When CaYbNi4Ge2 (P-6m2) is calculated with r²SCAN, the density of electronic states at εF is 0.76 per eV per atom.
When NbV2In (Fm-3m) is calculated with PBEsol, the formation energy from the elements is 0.06 eV atom⁻¹.
When MgZn (Pm-3m) is calculated with r²SCAN, the interband contribution to ε2 at 3 eV is 7.0 and the interband contribution to ε2 at 5 eV is 1.3.
We ran r²SCAN on Sr2Ni4Ga3Si (P-4m2) and found that its average Bader charge of Sr is 1.36 e, its average Bader charge of Ni is -0.58 e, its average Bader charge of Ga is -0.08 e and its average Bader charge of Si is -0.17 e.
We ran r2SCAN+rVV10 on the (1 0 1) surface of Sc3OsC4 (Immm) and found that its E_vac − EF is 2.86 eV.
We ran r2SCAN with spin–orbit coupling on p-type transport in CuNbO3 (C2/m) (remark: The undoped crystal's own electrons and holes change the coefficient by 10 μV/K or more up to 10¹⁹ per cm³ at 900 K, and the second set's often at heavier doping and lower temperature too. Those values, of which some even have their sign reversed, hang on the gap, and on giving electrons and holes the same relaxation time. r2SCAN usually makes a gap too narrow. HSE06 gives these bands a gap of 2.19 eV; The holes are so heavy that they may hop rather than move in bands, which the calculation assumes) and found that its peak thermoelectric power factor per relaxation time at 300 K is 7.1 ×10¹⁰ W/(m K² s), its peak thermoelectric power factor per relaxation time at 600 K is 7.2 ×10¹⁰ W/(m K² s) and its peak thermoelectric power factor per relaxation time at 900 K is 6.2 ×10¹⁰ W/(m K² s).
We ran PBE0 on the B–H complex (B_{N}–H_{i}) in h-boron nitride and found that its pair binding energy (isolated defects minus complex) for B_{N}⁰ + H_{i}⁺¹ -> (B_{N}-H_{i})⁺¹ is 0.43 eV, its pair binding energy (isolated defects minus complex) for B_{N}⁻¹ + H_{i}⁺¹ -> (B_{N}-H_{i})⁰ is 2.89 eV and its pair binding energy (isolated defects minus complex) for B_{N}⁰ + H_{i}⁻¹ -> (B_{N}-H_{i})⁻¹ is 2.81 eV.
When Rh2PdAl (I4/mmm) is calculated with r²SCAN, the atomic volume is 14.0 Å³ per atom.
When HfIrCoAl (F-43m) is calculated with HSE06, the elastic stiffness constant C44 is 118.8 GPa, the maximum local spin moment is 1.589 μ_B, the isotropic Poisson ratio (VRH) is 0.281, the polycrystalline longitudinal sound velocity is 5.011 km/s, the aggregate shear-wave velocity VS is 2.763 km/s and the Debye characteristic temperature from elastic data is 371.8 K.
When Ge (110) with a RhSi overlayer is calculated with r²SCAN, the interfacial energy is 0.93 J/m2.
When LaSc7 (Fm-3m) is calculated with r²SCAN, the largest local spin moment inside an integration sphere is 0.49 μ_B.
We ran r²SCAN on Na2LiGaAs2 (Cmce) and found that its number of 4s electrons per gallium atom in filled states is 1.1, its centroid of the occupied Ga 4s PDOS (E_VBM = 0) is -6.87 eV, its number of 4p electrons per gallium atom in filled states is 2.0, its number of 4s electrons per arsenic atom in filled states is 1.6, its centroid of the occupied As 4s PDOS (E_VBM = 0) is -10.10 eV and its number of 4p electrons per arsenic atom in filled states is 4.3.
We ran r2SCAN+rVV10 on C4H16Ga2MnN4S4 (C2/c) and found that its Pugh's ductility index (B/G) is 1.94, its longitudinal speed of sound is 4.16 km/s, its speed of sound (transverse waves) is 2.30 km/s, its average sound velocity is 2.56 km/s, its θ_Debye is 348 K and its κph,min is 1.0 W/mK.
When NiCu4Ga (C2/m) is calculated with r²SCAN, the real permittivity ε′ at 633 nm is -12 and the imaginary part of the dielectric constant at a wavelength of 633 nm is 17.
When BaSn2F11 (Cmmm) is calculated with r²SCAN, the spin splitting between the valence band edges is 0.00 eV and the spin splitting between the conduction band edges is 3.46 eV.
We ran r2SCAN+U shifted to the HSE06 gap on beta1-potassium hexafluorouranate(IV) and found that its lowest photon energy with direct absorption coefficient α_dir ≥ 1 μm⁻¹ is 4.33 eV, its theoretical excess of the optical onset over the energy gap is 0.76 eV, its lowest photon energy with direct absorption coefficient α_dir ≥ 10 μm⁻¹ is 6.56 eV, its α_direct at λ = 589 nm is 0.00 per μm and its ideal PCE at 0.5 μm absorber thickness (direct transitions only) is 0.1 %.
We ran LDA on ordered Si0.125Ge0.875 (P-4m2) (-1% uniaxial strain along [110]) and found that its energy relative to the unstrained structure is 0.705 meV/atom and its uniaxial tensile stress (negative in compression) is -0.979 GPa.
We ran r²SCAN on the (331) surface of Ti4Mn2N (Fd-3m) and found that its surface formation energy is 2.11 J/m2.
We ran r2SCAN+rVV10 on CuAlBr2Cl2 (C2) and found that its theoretical bandgap energy is 3.01 eV. Experiment gives CuAlBr2Cl2 (alloy, P-42c) an optical gap of 4.39 eV (diffuse reflectance onset).
We ran r²SCAN on Ti2Si (P-62m) and found that its dω_max/dP is 3.3 cm-1/GPa, its Grüneisen parameter γi of the highest-wavenumber mode is 1.02, its γ_min for phonon modes with ω ≥ 50 cm-1 is 0.6 and its bulk modulus is 145 GPa.
We ran r²SCAN on the (120) surface of Cu4S3Br (Pmn21) and found that its surface formation energy is 0.37 J/m2.
When the (1 0 1) surface of rutile vanadium dioxide (P4_2/mnm) (9.5 Å film) is calculated with HSE06 (remark: doubtful), the surface electron affinity (EA) is 5.03 eV.
When fluorosulfonyl azide (Cc) (at 1.5 GPa) is calculated with PET-OMAD-S+D3(BJ) (machine-learned potential), the atomic volume is 12.7 Å³ per atom.
We ran HSE06 on manganese metavanadate (C2/c) and found that its theoretical smallest direct gap is 2.73 eV. In experiments on MnV2O6 (C2/m), the smallest direct gap is 1.44 eV (powder, diffuse reflectance).